CaF₂·6H₂O (space group R3̄) / an optimally tuned hybrid / theoretical bandgap energy 10.6 eV
CuF₄Sr (space group I4/mcm) / PBEsol / volume per atom 14 Å³/atom [expt.: volume = 14.16 Å³/atom (diffraction)]
CaSe₄Y₂ (space group Fd3̄m) / r2SCAN+rVV10 (remark: doubtful: it includes the strain energy of another functional's geometry) / heat of formation -2.2 eV per atom
AgPtRuTa (space group F4̄3m) / PET-OMAD-S (machine-learned potential) / heat of formation -0.1 eV per atom
Zn2FeO4 (space group C2/c) / r2SCAN+U / theoretical density 5.61 g/cm^3 / energy relative to the most stable decomposition products 60 meV per atom
MnV₂O₆ (manganese metavanadate) (space group C2/m) / PBE / highest magnetic moment on any atom 3.78 μB / magnetization 0.00 T / energy gain of the FM state over the most stable alternative spin configuration -1 meV per magnetic atom
BrGaSb (space group P3̄m1) / LDA / density of states within about 0.2 eV of the Fermi energy 0.405 states/eV per atom
Ni3Ti-type Pd₃Ti / r²SCAN / degree of current spin polarization (negative when minority-spin dominated) 0.0 % / min. plasma freq. over all directions 2.27 eV / plasma frequency maximized over polarization directions 2.59 eV / ρλ 37.1 10⁻¹⁶ Ω m² / ρλ along the best axis 27.3 10⁻¹⁶ Ω m² / resistivity scaling figure of merit ρ_0 × λ (worst axis) 45.1 10⁻¹⁶ Ω m²